Simulation summary

## triclinic V3Zn2O8 (space group #1)
r2SCAN+U results
phonon entropy at 50 K: 13 J/(mol K)
phonon entropy at 100 K: 51 J/(mol K)
phonon entropy at 200 K: 144 J/(mol K)
phonon entropy at 298 K: 230 J/(mol K)
phonon entropy at 600 K: 421 J/(mol K)
phonon entropy at 1000 K: 578 J/(mol K)

## hexagonal InAuHf4N2 (space group #187)
r2SCAN results
distance to the convex hull: 43 meV per atom
atomisation energy per atom: 6.27 eV per atom
electronic DOS g(E_F): 0.31 per eV per atom
unenhanced Sommerfeld coefficient γ: 5.76 mJ/(mol K²)
density ρ: 13.41 g/cm³
heat of formation with spin-orbit effects included: -1.175 eV per atom

## orthorhombic ZnSr2As2 (space group #36)
r2SCAN+rVV10 results
heat capacity C_v at 50 K: 49.0 J/(mol K)
heat capacity C_v at 100 K: 93.0 J/(mol K)
heat capacity C_v at 200 K: 115.5 J/(mol K)
heat capacity C_v at 298 K: 120.5 J/(mol K)
heat capacity C_v at 600 K: 123.5 J/(mol K)
heat capacity C_v at 1000 K: 124.5 J/(mol K)

## full-Heusler SnPd2Lu
r2SCAN results
heat capacity C_v at 50 K: 55.2 J/(mol K)
heat capacity C_v at 100 K: 84.0 J/(mol K)
heat capacity C_v at 200 K: 95.2 J/(mol K)
heat capacity C_v at 298 K: 97.6 J/(mol K)
heat capacity C_v at 600 K: 99.2 J/(mol K)
heat capacity C_v at 1000 K: 99.6 J/(mol K)

## tetragonal SnPd4Sc5 (space group #123)
r2SCAN results
distance to the convex hull: 44 meV per atom
atomisation energy per atom: 4.82 eV per atom
electronic DOS g(E_F): 0.64 per eV per atom
unenhanced Sommerfeld coefficient γ: 15.1 mJ/(mol K²)
density ρ: 6.78 g/cm³
heat of formation with spin-orbit effects included: -0.836 eV per atom

## TlMnHfS3 (space group Cmcm)
r2SCAN results
distance to the convex hull: 70 meV per atom
atomisation energy per atom: 4.63 eV per atom
electronic DOS g(E_F): 0.26 per eV per atom
unenhanced Sommerfeld coefficient γ: 3.72 mJ/(mol K²)
density ρ: 6.71 g/cm³
heat of formation with spin-orbit effects included: -1.184 eV per atom

## In2SbBi (space group I-42d)
PET-OMAD-S (machine-learned potential) results
lowest ω_opt(Γ) (< 0 if imaginary): 30.03 cm^-1
mean coefficient of linear thermal expansion at room temperature: 3.962 ×10⁻⁶ K⁻¹
Gruneisen gamma at room temperature: 0.390
isobaric heat capacity at room temperature: 97.40 J/(mol K)
entropy at 298.15 K: 189.96 J/(mol K)

## monoclinic V4Hf2Ge3C3 (space group #15)
r2SCAN results
distance to the convex hull: 33 meV per atom
atomisation energy per atom: 6.13 eV per atom
electronic DOS g(E_F): 0.59 per eV per atom
unenhanced Sommerfeld coefficient γ: 16.7 mJ/(mol K²)
density ρ: 8.69 g/cm³
heat of formation with spin-orbit effects included: -0.637 eV per atom

## ScCoPtGa (space group F-43m), (110) surface, 4.3 Å film
PBEsol+DMFT results
Sommerfeld coefficient γ: 7.016 mJ/(mol K²)

## cubic WV3 (space group #225)
PBEsol+DMFT results
Sommerfeld coefficient γ: 16.280 mJ/(mol K²)

## orthorhombic Al2ZnAg5 (space group #55)
r2SCAN results
distance to the convex hull: 26 meV per atom
atomisation energy per atom: 2.91 eV per atom
electronic DOS g(E_F): 0.22 per eV per atom
unenhanced Sommerfeld coefficient γ: 4.08 mJ/(mol K²)
density ρ: 8.43 g/cm³

## monoclinic Sn3Se3S (space group #11)
r2SCAN+rVV10 results
distance to the convex hull: 34 meV per atom
atomisation energy per atom: 3.53 eV per atom
electronic DOS g(E_F): 0.02 per eV per atom
unenhanced Sommerfeld coefficient γ: 0.35 mJ/(mol K²)
density ρ: 5.66 g/cm³
heat of formation with spin-orbit effects included: -0.439 eV per atom

## NiAs-type chromium monoselenide (CrSe)
r2SCAN results
phonon entropy at 50 K: 7.4 J/(mol K)
phonon entropy at 100 K: 25.6 J/(mol K)
phonon entropy at 200 K: 54.0 J/(mol K)
phonon entropy at 298 K: 72.8 J/(mol K)
phonon entropy at 600 K: 106.8 J/(mol K)
phonon entropy at 1000 K: 132.2 J/(mol K)

## monoclinic Ga2Pd8Zr (space group #12)
r2SCAN results
distance to the convex hull: 75 meV per atom
atomisation energy per atom: 4.62 eV per atom
electronic DOS g(E_F): 0.45 per eV per atom
unenhanced Sommerfeld coefficient γ: 11.6 mJ/(mol K²)
density ρ: 10.68 g/cm³

## tetragonal Bi2YO4I (space group #123)
r2SCAN results
heat capacity C_v at 50 K: 52.0 J/(mol K)
heat capacity C_v at 100 K: 96.0 J/(mol K)
heat capacity C_v at 200 K: 148.8 J/(mol K)
heat capacity C_v at 298 K: 172.0 J/(mol K)
heat capacity C_v at 600 K: 192.0 J/(mol K)
heat capacity C_v at 1000 K: 196.8 J/(mol K)

## orthorhombic CuNi3Hf4 (space group #25)
r2SCAN results
distance to the convex hull: 19 meV per atom
atomisation energy per atom: 5.81 eV per atom
electronic DOS g(E_F): 0.61 per eV per atom
unenhanced Sommerfeld coefficient γ: 11.44 mJ/(mol K²)
density ρ: 12.19 g/cm³
heat of formation with spin-orbit effects included: -0.409 eV per atom

## Ge45Se55 glass
r2SCAN+rVV10 results
remark: a learned potential made the glass
phonon entropy S_ph (T = 300 K): 4.83 k_B per atom
ZPE: 26.6 meV per atom

## rhombohedral V3C2 (space group #167)
r2SCAN results
distance to the convex hull: 53 meV per atom
atomisation energy per atom: 6.42 eV per atom
electronic DOS g(E_F): 0.71 per eV per atom
unenhanced Sommerfeld coefficient γ: 8.35 mJ/(mol K²)
density ρ: 5.78 g/cm³

## hexagonal InNi2Mg (space group #194)
r2SCAN results
distance to the convex hull: 50 meV per atom
atomisation energy per atom: 3.50 eV per atom
electronic DOS g(E_F): 0.60 per eV per atom
unenhanced Sommerfeld coefficient γ: 5.68 mJ/(mol K²)
density ρ: 7.09 g/cm³

## indium(II) telluride-II (InTe)
PET-OMAD-S (machine-learned potential) results
mean coefficient of linear thermal expansion at room temperature: 24.24 ×10⁻⁶ K⁻¹
Gruneisen gamma at room temperature: 2.341
isobaric heat capacity at room temperature: 51.74 J/(mol K)
entropy at 298.15 K: 100.84 J/(mol K)
measured: InTe (I4/mcm): heat capacity = 50.68 J/(mol K) (298.15 K, adiabatic calorimetry), standard entropy = 25.26 cal/(mol K) (298 K)

## orthorhombic NiCo10Mn (space group #25)
PBEsol+DMFT results
Sommerfeld coefficient γ: 149.5 mJ/(mol K²)

## monoclinic CuNiHf4As2 (space group #6)
r2SCAN results
distance to the convex hull: 9 meV per atom
atomisation energy per atom: 5.74 eV per atom
electronic DOS g(E_F): 0.57 per eV per atom
unenhanced Sommerfeld coefficient γ: 10.72 mJ/(mol K²)
density ρ: 11.89 g/cm³
heat of formation with spin-orbit effects included: -0.776 eV per atom

## glassy Fe76Ta13W11
r2SCAN results
remark: a learned potential made the glass
phonon entropy S_ph (T = 300 K): 3.80 k_B per atom
ZPE: 34.3 meV per atom

## tetragonal Ge5AsTe4 (space group #139)
r2SCAN+rVV10 results
distance to the convex hull: 113 meV per atom
atomisation energy per atom: 3.29 eV per atom
electronic DOS g(E_F): 0.41 per eV per atom
unenhanced Sommerfeld coefficient γ: 9.6 mJ/(mol K²)
density ρ: 6.36 g/cm³
heat of formation with spin-orbit effects included: 0.051 eV per atom

## monoclinic Ag2Pd3As2 (space group #12)
r2SCAN results
distance to the convex hull: 66 meV per atom
atomisation energy per atom: 3.59 eV per atom
electronic DOS g(E_F): 0.31 per eV per atom
unenhanced Sommerfeld coefficient γ: 5.11 mJ/(mol K²)
density ρ: 9.57 g/cm³

## tetragonal TiNdLiO4 (space group #129)
r2SCAN results
heat capacity C_v at 50 K: 16.8 J/(mol K)
heat capacity C_v at 100 K: 50.4 J/(mol K)
heat capacity C_v at 200 K: 105.0 J/(mol K)
heat capacity C_v at 298 K: 133.7 J/(mol K)
heat capacity C_v at 600 K: 161.7 J/(mol K)
heat capacity C_v at 1000 K: 169.4 J/(mol K)

## cubic IrFe2Si (space group #216)
r2SCAN, harmonic, at constant volume results
harmonic heat capacity C_V at 298 K (r2SCAN): 90.0 J/(mol K)

## rhombohedral Be2Rb3F8 (space group #166)
r2SCAN results
distance to the convex hull: 48 meV per atom
atomisation energy per atom: 4.34 eV per atom
electronic DOS g(E_F): 1.01 per eV per atom
unenhanced Sommerfeld coefficient γ: 30.8 mJ/(mol K²)
density ρ: 3.47 g/cm³

## trigonal NiPtPdTe6 (space group #149)
PBEsol+DMFT results
Sommerfeld coefficient γ: 10.710 mJ/(mol K²)

## monoclinic MoV2S6 (space group #12)
r2SCAN+rVV10 results
distance to the convex hull: 112 meV per atom
atomisation energy per atom: 4.74 eV per atom
electronic DOS g(E_F): 0.27 per eV per atom
unenhanced Sommerfeld coefficient γ: 5.76 mJ/(mol K²)
density ρ: 4.04 g/cm³

## monoclinic SnPdSe3 (space group #12)
r2SCAN+rVV10 results
heat capacity C_v at 50 K: 47.0 J/(mol K)
heat capacity C_v at 100 K: 85.0 J/(mol K)
heat capacity C_v at 200 K: 111.5 J/(mol K)
heat capacity C_v at 298 K: 118.5 J/(mol K)
heat capacity C_v at 600 K: 123.0 J/(mol K)
heat capacity C_v at 1000 K: 124.0 J/(mol K)

## tetragonal HgBaSbF (space group #129)
r2SCAN+rVV10 results
distance to the convex hull: 7 meV per atom
atomisation energy per atom: 3.58 eV per atom
electronic DOS g(E_F): 0.14 per eV per atom
unenhanced Sommerfeld coefficient γ: 1.32 mJ/(mol K²)
density ρ: 7.87 g/cm³
heat of formation with spin-orbit effects included: -1.933 eV per atom